Simulation summary

## tetragonal O3PbTi (space group P4mm, No. 99)
DFT (PBE) results
formation enthalpy: -2.31 eV/atom
expt.: formation enthalpy -286.5 kcal/mol (distorted CaTiO3 type, 298 K)

## hexagonal Ag2FO (space group P-6m2, No. 187)
r2SCAN meta-GGA results
density: 7.29 g/cm^3
signed distance to the hull of all other phases (positive above): 116 meV per atom
cohesive energy of the solid: 2.91 eV/atom
density of states at the Fermi level: 0.52 per eV per atom

## trigonal CuTe2Y (space group P3m1, No. 156), H_i
r2SCAN+rVV10 with HSE06 band edges results
(+/−) defect level above the top of the valence band: 0.27 eV
(+/−) defect level below the bottom of the conduction band: 0.86 eV

## tetragonal AgIn5 (space group P4/mmm, No. 123)
PET-OMAD-S (machine-learned potential) results
K0: 46 GPa

## tetragonal Ca2PdZn (space group P4/mmm, No. 123)
r2SCAN meta-GGA results
density of states at the Fermi energy: 0.63 per eV per atom

## BaLaS2F (space group P4/nmm)
r2SCAN+rVV10 results
splitting of the top two valence bands: 0.00 eV

## L12 Rh3V, +2.4% biaxial strain in the (111) plane
CHGNet 0.3.0 (machine-learned potential) results
V/N: 14.2 A^3/atom
expt.: unstrained Rh3V (Pm-3m): volume 13.66 Å³/atom (diffraction)

## cubic HfInIrRu (space group F-43m, No. 216)
r2SCAN meta-GGA results
C11: 341 GPa
C12: 152 GPa
C44: 125 GPa

## RbLaMgS3 (space group Cmcm)
r2SCAN+rVV10 results
energy above the ground-state hull: 80 meV per atom
cohesive energy of the solid: 4.63 eV/atom
density: 3.30 g/cm^3

## tetragonal AgGaMgSe3 (space group I-42d, No. 122)
r2SCAN+rVV10 results
min ω_opt(Γ): 26 cm^-1
highest zone-centre phonon wavenumber with the longitudinal-optical (LO) correction: 324 cm^-1

## rhombohedral ClHoO (space group R-3m, No. 166), orbitals: Cl Ho O
r2SCAN+rVV10 results
remark: 4f levels left out
calculated electronic band gap of an unsupported layer: 4.94 eV

## rhombohedral InS6ScY2 (space group R3, No. 146)
r2SCAN meta-GGA results
high-frequency dielectric constant ε∞: 6.56
ε_ionic: 11.9
index of refraction: 2.56
Δn: 0.007
optical reflectivity at photon energies below Eg: 0.192
optical polarizability: 36.4 Å³ per formula unit

## Y3Rh4In (space group R-3m)
r2SCAN meta-GGA results
ε2 at 3 eV excluding the intraband (Drude) term: 10
ε2 at 5 eV excluding the intraband (Drude) term: 11

## monoclinic SSe2Te3Y6 (space group C2/m, No. 12)
r2SCAN+rVV10 results
N_4d(EF) of Y in states/(eV·Y atom): 0.51
N_5s(EF) of Te in states/(eV·Te atom): 0.005
N_5p(EF) of Te in states/(eV·Te atom): 0.058
N_4p(EF) of Se in states/(eV·Se atom): 0.029
N_3p(EF) of S in states/(eV·S atom): 0.023

## R-3m KTbS2(0001) on P-3m1 MgI2(0001)
r2SCAN+rVV10 results
work per unit area to separate the interface into two free surfaces: 0.175 J/m^2
shortest interatomic distance across the interface: 3.65 Å
interfacial dipole: -0.387 eV

## (111)-oriented cubic Ir3Ti4W surface (space group Im-3m, No. 229)
DFT (PBEsol) results
surface energy: 2.83 J/m^2

## tetragonal In2Se3 (space group I41/amd, No. 141)
r2SCAN+rVV10 results
valence-band hole effective mass within the ab plane: 0.83 mₑ
hole mass parallel to the c-axis: 28 mₑ

## monoclinic CdO3Zn2 (space group Cc, No. 9)
r2SCAN meta-GGA results
directionally averaged high-frequency permittivity: 5.57

## Mn3FePt2 (space group Cmmm)
r2SCAN meta-GGA results
maximum local magnetic moment: 3.94 μB
magnetic polarization J: 0.00 T
abs(P(EF)): 0.00 %
E(lowest non-FM order) − E(FM): -123 meV per magnetic atom

## monoclinic Ge4La3Pd7 (space group C2/m, No. 12)
r2SCAN, for the best-conducting or the mean polarisation results
remark: above a zero of ε1 at 1.36 eV that is too damped to count
lowest plasmon energy for the most conductive or the average polarisation: 12.98 eV

## rhombohedral CNNbTa (space group R3m, No. 160)
r2SCAN meta-GGA results
300 K lattice-scattering resistivity in the basal plane: 23.12 uOhm cm
c-axis electron-phonon resistivity at 300 K: 66.48 uOhm cm
λ: 0.944
electron mean free path (EMFP) at 300 K: 3.166 nm

## tetragonal ordered BaHf0.5Ti0.5N2 (space group P4mm, No. 99), at 600 K
r2SCAN meta-GGA results
cubic-to-harmonic force ratio in percent at classical thermal displacements: 20
percent of heat-carrying phonon scattering due to four-phonon processes: 15
percentage contribution of tunneling to thermal conductivity: 9

## triclinic C10H10F2S2 (space group P-1, No. 2)
r2SCAN+rVV10 results
mean net atomic charge of C from Bader analysis: 0.08 e
mean net atomic charge of H from Bader analysis: 0.06 e
mean net atomic charge of S from Bader analysis: 0.00 e
mean net atomic charge of F from Bader analysis: -0.69 e

## cubic Ru2UZn20 (space group Fd-3m, No. 227)
r2SCAN meta-GGA results
magnitude of the U spin magnetic moment with spin-orbit coupling: 2.11 μB
total spin moment (SOC included): 2.28 μB per formula unit